First-principles data

Formula & Space group & Case & Method & Remark & Result & lab value \\
\hline
Ag$_2$CuIn$_4$ & C2/m, no. 12 & - & DFT-r2SCAN & - & volume-normalised absorption cross-section of a small spherical particle in water over 400–700 nm 9.4 μm²/μm³; volume-normalised absorption cross-section of a small spherical particle in water over 700–1350 nm 2.0 μm²/μm³ & - \\
Ag$_4$Mg$_5$Sn & P4/mmm, no. 123 & - & DFT-r2SCAN & - & ħω_p 7.20 eV; Fermi-surface rms average of v$_F$ 11.8 ×10⁵ m/s; electrical resistivity times electron MFP 11.7 ×10⁻¹⁶ Ω m²; lowest plasma frequency ω$_p$ 6.16 eV; max. plasma freq. 7.67 eV; ρ × λ (best axis) 10.4 ×10⁻¹⁶ Ω m² & - \\
Ag$_3$Ga$_8$In$_3$ & Immm, no. 71 & - & DFT-r2SCAN & - & unscreened free-electron (Drude) plasma energy 6.01 eV; minimum unscreened ħω_p over polarizations 5.38 eV; lowest plasmon energy 12.56 eV; −Re(ε)/Im(ε) at a wavelength of 633 nm 1.1; solar absorptance of an opaque sample 18 %; visible transmittance T$_{vis}$ at a film thickness of 10 nm 12 % & - \\
copper-calcium-boron metallic glass (56 at.% Cu, 32 at.% Ca and 12 at.% B) & - & - & DFT-r2SCAN & a learned potential made the glass & material density 4.51 g cm⁻³ & - \\
BiGe$_2$La$_6$Se$_3$ & C2/m, no. 12 & - & r2SCAN+rVV10 & - & barycentre of the filled part of the Se 4p band referenced to the Fermi energy -3.92 eV & - \\
Ba$_3$MnO$_{24}$Sr$_5$Ti$_7$ & Cm, no. 8 & - & r2SCAN+U & - & conduction-band density-of-states effective mass 4.7 m_e; N$_c$ at 300 K 2.5e+20 per cm³; energy distance to the next-lowest conduction band with the same spin orientation 0.01 eV; m$_h$ 2.0 m_e; effective hole mass for density of states calculations 4.1 m_e; effective density of states in the valence band at 300 K 2.1e+20 per cm³ & - \\
YAg2InO4 & P-3m1 & - & DFT-r2SCAN & - & electron band mass 0.42 m_e & - \\
C6N4 & P-43m & - & HSE06+D3(BJ) & - & theoretical VBM–CBM gap 5.43 eV & - \\
amorphous Y2O3 & - & As on Y's site & DFT-HSE06 & this method missed its lab check; a learned potential made the glass; only 2 of 5 sites gave a value & standard deviation over sites of the vertical charge transition level above the VBM, charge +2 to +1 0.15 eV & - \\
LaMn$_2$Sb$_2$ & P-3m1, no. 164 & - & DFT-PBEsol & - & theoretical VBM–CBM gap 0.00 eV & - \\
Cl$_2$NbSe$_2$ & - & two-dimensional crystal & HLE17 & - & electron affinity χ 5.46 eV & - \\
Ge$_2$Pd$_6$Sb & P-62m, no. 189 & - & DFT-r2SCAN & - & imaginary part of the dielectric constant due to interband transitions at 3 eV 11; imaginary part of the dielectric constant due to interband transitions at 5 eV 7.1 & - \\
Ag$_2$As$_3$CuSr$_3$ & R32, no. 155 & biaxial ε$_∥$ = -2%, (10-10) plane & DFT-HSE06 & - & theoretical VBM–CBM gap 0.00 eV & - \\
C$_8$H$_{10}$ClNO$_3$ & P-1, no. 2 & - & r2SCAN+rVV10 & - & number of electrons in occupied 2p states per C atom 2.7; normalized first moment of the occupied C 2p projected density of states about the VBM -4.67 eV; number of electrons in occupied 1s states per H atom 0.6; normalized first moment of the occupied H 1s projected density of states about the VBM -5.78 eV; number of electrons in occupied 2p states per O atom 4.8; normalized first moment of the occupied O 2p projected density of states about the VBM -3.35 eV & - \\
Y6Zn5Sn & Cmmm & - & DFT-r2SCAN & - & L* 78; redness (a*) 0.00; color parameter b* 1; C* 1 & - \\
NiRhF4 & P-1 & - & r2SCAN+U & - & C44 47.0 GPa; C55 70.0 GPa; C66 53.9 GPa; C14 -6.2 GPa; C15 -3.6 GPa; C16 6.8 GPa & - \\
GaLiPdZr & F-43m, no. 216 & - & SOGGA & - & softest optical mode frequency at q = 0 (negative if unstable) 170.9 cm⁻¹; birefringence (n$_e$ − n$_o$) 0.000 & - \\
GeLi$_2$S$_4$Sr & I-42m, no. 121 & - & PET-MAD-S 1.6 (machine-learned potential) & - & atomic volume 21.0 Å^3/atom & volume = 20.73 Å³/atom (293 K, diffraction) \\
tetragonal Er$_2$Ge$_2$O$_7$ & - & Ge self-interstitial & r2SCAN with HSE06 band edges & further charges may be stable; 4f levels left out & (+4/+2) level relative to the valence band maximum 2.45 eV; (+4/+2) level's depth below the conduction band minimum 3.32 eV; (+2/0) level relative to the valence band maximum 3.77 eV; (+2/0) level's depth below the conduction band minimum 2.00 eV & - \\
Ca$_2$Rh$_3$V & R-3m, no. 166 & - & PBEsol+DMFT & - & theoretical VBM–CBM gap 0.00 eV & - \\
Cd5SSeTe3 & R3m & on the lattice of Hg5SSeTe3 & DFT-PBEsol & - & softest optical mode frequency at q = 0 (negative if unstable) 21.41 cm⁻¹ & - \\
AlCDyO & P6$_3$mc, no. 186 & - & DFT-r2SCAN & - & D$_{calc}$ 6.76 g cm⁻³; decomposition energy (negative if stable) 27 meV/atom & - \\
Na2UPu2Se6 & C2/m & - & r2SCAN+rVV10 & - & theoretical minimum direct band gap 0.41 eV; theoretical SOC-corrected band gap 0.28 eV & - \\
BrNa$_3$Te$_2$ & R-3c, no. 167 & - & r2SCAN+rVV10 with the gap of HSE06, with independent particles & - & 193 nm k value of the film 1.54; index of refraction of the film at 193 nm 1.99 & - \\
Sc5CoRu4 & P4/mmm & - & DFT-r2SCAN & - & unscreened free-electron (Drude) plasma energy 5.65 eV; minimum unscreened ħω_p over polarizations 4.28 eV; lowest plasmon energy 11.42 eV; solar absorptance of an opaque sample 42 %; visible transmittance T$_{vis}$ at a film thickness of 10 nm 34 %; width of the hyperbolic frequency range 0.00 eV & - \\
amorphous germanium-antimony-tellurium-selenium (42 at.% Ge, 24 at.% Sb, 11 at.% Te and 23 at.% Se) & - & - & r2SCAN+rVV10 & a learned potential made the glass; this method failed its lab check; its conductivities tend to be low & κ$_{AF}$ at 100 K 0.158 W m-1 K-1; κ$_{AF}$ at 150 K 0.167 W m-1 K-1; κ$_{AF}$ at 200 K 0.171 W m-1 K-1; κ$_{AF}$ at 250 K 0.173 W m-1 K-1; κ$_{AF}$ at 400 K 0.175 W m-1 K-1; κ$_{AF}$ at 500 K 0.175 W m-1 K-1 & - \\
GaS2 & Pbcn & - & r2SCAN+rVV10 & - & D$_{calc}$ 3.34 g cm⁻³; decomposition energy (negative if stable) 70 meV/atom; cohesive energy 3.67 eV/atom & - \\
Ca$_2$Sb$_4$Sn & P-4m2, no. 115 & - & r2SCAN+rVV10 & - & L* 68; redness (a*) 6; color parameter b* -8; C* 11 & - \\
NbVW$_2$ & P4/mmm, no. 123 & - & DFT-PBEsol & - & orientationally averaged ρλ figure of merit 6.466 10⁻¹⁶ Ω m²; (ρλ)_ab 6.213 10⁻¹⁶ Ω m²; (ρλ)_c 7.041 10⁻¹⁶ Ω m²; VRH Poisson's ratio 0.365; polycrystalline P-wave velocity 5.055 km/s; polycrystalline transverse sound velocity 2.327 km/s & - \\
Mn$_2$Ni$_4$PdPt & Pmmm, no. 47 & biaxial ε$_∥$ = +1.5%, (001) plane & DFT-HSE06 & - & total magnetic moment per atom 1.50 μB per atom & - \\
Ta$_2$TiW$_3$ & Cmmm, no. 65 & - & DFT-PBEsol & - & electron-phonon resistivity at 300 K 13.2 μΩ-cm & - \\
Mg$_3$Pd$_4$Si & I4/mmm, no. 139 & - & DFT-r2SCAN & - & imaginary part of the dielectric constant due to interband transitions at 3 eV 8.4; imaginary part of the dielectric constant due to interband transitions at 5 eV 5.0 & - \\